* Al2GaZn8 (No. 12): DFT (r2SCAN) interband contribution to ε_2 at 3 eV 11, interband contribution to ε_2 at 5 eV 1.5
* V2C (R-3m): DFT (PBEsol) (remark: doubtful: the cell is unstable against strain in DFT) second-order elastic constant C11 362.4 GPa, second-order elastic constant C12 114.0 GPa, second-order elastic constant C13 156.0 GPa, second-order elastic constant C33 337.7 GPa, second-order elastic constant C44 -92.04 GPa
* ordered GeTe0.5Se0.5 (No. 160): r2SCAN with spin–orbit coupling (remark: The undoped crystal's own electrons and holes change the coefficient by 10 μV/K or more up to 10¹⁸ per cm³ at 300 K, up to 10¹⁹ at 600 K and up to 10²⁰ at 900 K, and the second set's often at heavier doping and lower temperature too. Those values, of which some even have their sign reversed, hang on the gap, and on giving electrons and holes the same relaxation time. r2SCAN usually makes a gap too narrow. HSE06 gives these bands a gap of 0.30 eV) undoped electrical conductivity over relaxation time along the a axis at 300 K 0.19 ×10¹⁸ per Ω m s, undoped electrical conductivity over relaxation time along the a axis at 600 K 2.1 ×10¹⁸ per Ω m s, undoped electrical conductivity over relaxation time along the a axis at 900 K 5.8 ×10¹⁸ per Ω m s, undoped electrical conductivity over relaxation time along the c axis at 300 K 0.15 ×10¹⁸ per Ω m s, undoped electrical conductivity over relaxation time along the c axis at 600 K 1.6 ×10¹⁸ per Ω m s, undoped electrical conductivity over relaxation time along the c axis at 900 K 4.3 ×10¹⁸ per Ω m s
* KAg3VSe4 (P-43m): r2SCAN+rVV10 ΔH_f -0.5 eV/atom
* HfPo (Fm-3m): DFT (PBEsol) average volume per atom 26 Å³ per atom [experiment: HfPo (P63/mmc): volume 23.95 Å³/atom (diffraction)]
* MnSiF6 (P21/c): r2SCAN+U pressure coefficient of the band gap dE_g/dP 21.2 meV/GPa, theoretical ∂E_g/∂(ln V) -0.57 eV, theoretical derivative of the smallest direct gap with respect to ln V -0.57 eV, logarithmic derivative of the magnetic moment with respect to volume 0.00, bulk modulus under hydrostatic loading 26.8 GPa
* Ga3AgAs2Se2 (No. 115), under biaxial strain of +2.4% in the (110) plane: PET-MAD-S 1.6+D3(BJ) (machine-learned potential) minimum optical phonon frequency ω_min at the Γ point (imaginary modes negative) 32.23 cm⁻¹
* InAlSe2 (I4/mcm), at 600 K: r2SCAN+rVV10 a-axis lattice thermal conductivity 0.50 W m⁻¹ K⁻¹, lattice thermal conductivity along [010] 0.50 W m⁻¹ K⁻¹, lattice part of the thermal conductivity along c 2.9 W m⁻¹ K⁻¹
* Ga2Mg2Te2S3 (No. 164): DFT (r2SCAN) optical dielectric constant calculated with r2SCAN 6.49
* TmIr3B2 (P6/mmm): DFT (r2SCAN) average Tm Bader charge 1.76 e, average Ir Bader charge -0.62 e, average B Bader charge 0.06 e
* FeSrTeO6 (No. 163): r2SCAN+U electron effective mass m* 1.80 m0
* ZrSi3C4 (P-4m2): PET-MAD-S 1.6 (machine-learned potential) ΔH_f -0.2 eV/atom
* SnCuBi2S5 (No. 36): DFT (r2SCAN) plasma frequency 1.78 eV, rms band velocity at the Fermi level 2.88 ×10⁵ m/s, electrical resistivity times electron MFP 46.9 ×10⁻¹⁶ Ω m², minimum plasma frequency 1.62 eV, largest principal plasma frequency 1.99 eV, best-axis ρλ 37.7 ×10⁻¹⁶ Ω m²
* In5PtCo4 (No. 123): r2SCAN with spin–orbit coupling m_orb(Pt) for M ∥ b 0.003 Bohr magnetons
* AgRbSe (No. 129): PET-OMat-S (machine-learned potential) bulk modulus B_0 23 GPa
* SnPb2I6 (No. 166): vdW-DF3-opt1 minimum optical phonon frequency ω_min at the Γ point (imaginary modes negative) 14.11 cm⁻¹
* Li4MnFe3B4O12 (No. 1): r2SCAN+U electron effective mass m* 1.20 m0
* cubic Mn3B7O13Cl: r2SCAN+U energy above the convex hull 14 meV per atom, density 3.50 g cm⁻³ [experiment: Mn3B7O13Cl (chambersite, Pca21): density 3.48 g/cm³ (single crystal, calculated from lattice constants, X-ray)]
* Nb2Se(001)/CoSn2(110) interface: r2SCAN+rVV10 ideal work of separation 1.09 J m-2, shortest interatomic distance across the interface 2.79 Å, work function difference (Nb2Se minus CoSn2) -0.90 eV
* AlCrVNb (No. 40): DFT (PBEsol) average volume per atom 14 Å³ per atom
* La4BaTe5 (No. 12): r2SCAN+rVV10 shear modulus μ 25.3 GPa, Young's modulus E 65.6 GPa, transverse contraction ratio 0.30, density 6.28 g cm⁻³, bulk modulus under hydrostatic loading 53.6 GPa, universal elastic anisotropy (A_U) 3.9
* Ca2Ni17 (R-3m): DFT (r2SCAN) average Ca Bader charge 1.37 e, average Ni Bader charge -0.16 e
* Fe2PoCl8 (No. 12): hybrid DFT (HSE06) theoretical min. direct gap 2.47 eV, theoretical SOC-corrected band gap 1.50 eV
* Fm-3m Al(100) on C2/m MgMoO4(110): r2SCAN+rVV10 with HSE06 band edges (remark: this method failed a lab check: a barrier's change between two metals on one substrate) Schottky barrier height for electrons 0.489 eV, Schottky barrier height for holes 4.63 eV
* SrZrO3 (R-3c): DFT (r2SCAN) (remark: has imaginary modes) electronic part of the relative permittivity (ε_el) 4.24, refractive index n 2.06, birefringence magnitude 0.030, optical reflectivity at photon energies below E_g 0.120, electronic polarisability 8.64 Å³ per formula unit, highest polar longitudinal optical phonon frequency 722 cm⁻¹
* Gd3RbF10 (No. 186): DFT (r2SCAN) ΔH_f -4.2 eV/atom
* ThSr2Si4O12 (No. 125), (100) face: DFT (PBEsol) surface energy σ 1.0 J m-2
* Y2Ir4Ge3Si (P-4m2): DFT (r2SCAN) (remark: metallic, and in good metals electrons carry most of the heat) Pugh ratio (K/G) 3.32, longitudinal acoustic velocity 4.71 km s⁻¹, transverse speed of sound 2.18 km s⁻¹, Debye-averaged speed of sound 2.46 km s⁻¹, Debye temperature T_D 282 K, κ_ph,min 0.75 W m⁻¹ K⁻¹
* AlAg2Pd2 (No. 139): EAM (force field) (remark: doubtful: it relaxed to a cell whose proportions differ from the given one's by over 8%) average volume per atom 16 Å³ per atom
* EuAsO2I (No. 11): DFT (r2SCAN) m_e* (DOS) 2.8 m0, effective density of states in the conduction band at 300 K 1.2e+20 cm⁻³, energy distance to the next-lowest conduction band with the same spin orientation 0.50 eV, energy offset to the CBM of the other spin channel 0.02 eV, hole DOS effective mass 23 m0, effective density of states for holes at T = 300 K 2.8e+21 cm⁻³
* Y6Ir2Sn (Immm): DFT (r2SCAN) average Y Bader charge 1.24 e, average Ir Bader charge -2.62 e, average Sn Bader charge -2.21 e
* Os2NiSr3O9 (No. 164): r2SCAN+U shifted to the HSE06 gap zero-frequency electronic refractive index 2.47, electronic part of the relative permittivity (ε_el) 6.10, refractive index n (λ = 589 nm) 2.80, long-wavelength birefringence 0.006, birefringence value (Δn) at λ = 589 nm 0.050, direct optical absorption onset E_onset at 1 μm⁻¹ 2.43 eV